First-principles data

crystal	symmetry	theory	result	experiment
Ca₈Fe₅Al₃O₂₀	P1, triclinic	r2SCAN+U	shear modulus μ 71.7 GPa; elastic modulus 184 GPa; Poisson's ratio 0.29; calculated density 3.89 g/cm^3; modulus of hydrostatic compression 143 GPa; A_U 0.34	-
Y₄Co₄Ga	C2/m, monoclinic	r²SCAN	shear modulus μ 28 GPa; elastic modulus 75 GPa	-
KBa₂Nb₂MoO₉	P-3m1, trigonal	r²SCAN	shear modulus μ 107 GPa; elastic modulus 268 GPa	-
MnCo2AlGe2	P-3m1	r²SCAN	shear modulus μ 45 GPa; elastic modulus 117 GPa	-
rock-salt lead selenide	-	r2SCAN+rVV10	shear modulus μ 30.6 GPa; elastic modulus 77.2 GPa; Poisson's ratio 0.26; calculated density 8.21 g/cm^3; modulus of hydrostatic compression 54.4 GPa; A_U 2.1	shear modulus = 25.4 GPa, Young's modulus = 64.3 GPa (polycrystal, PECS sintered, resonant ultrasound spectroscopy), Poisson's ratio = 0.28, density = 8.1 g/cm³ (300 K), bulk modulus = 47.9 GPa (rock salt, 298 K, high-pressure neutron powder diffraction)
Ca₂Ir₄Ga₃Ge	P-4m2, tetragonal	r²SCAN	shear modulus μ 32.8 GPa; elastic modulus 90.9 GPa; Poisson's ratio 0.39; calculated density 10.3 g/cm^3; modulus of hydrostatic compression 133 GPa; A_U 0.20	-
KCu₄(PO₄)₃	P-1, triclinic	r²SCAN	shear modulus μ 40 GPa; elastic modulus 102 GPa	-
ScVO₃	R-3, rhombohedral	r2SCAN+U	shear modulus μ 81.9 GPa; elastic modulus 216 GPa; Poisson's ratio 0.32; calculated density 4.37 g/cm^3; modulus of hydrostatic compression 202 GPa; A_U 0.17	-
LiBSe₂	I-42d, tetragonal	r²SCAN	shear modulus μ 32 GPa; elastic modulus 81 GPa	-
kyanite-type Al₂GeO₅	P-1, triclinic	r²SCAN	shear modulus μ 114 GPa; elastic modulus 281 GPa	-
Sc5N4	C2/m	r²SCAN	shear modulus μ 129 GPa; elastic modulus 308 GPa	-
Ni₅ZnSb	P4/mmm, tetragonal	r²SCAN	shear modulus μ 65.3 GPa; elastic modulus 173 GPa; Poisson's ratio 0.32; calculated density 8.84 g/cm^3; modulus of hydrostatic compression 161 GPa; A_U 1.3	-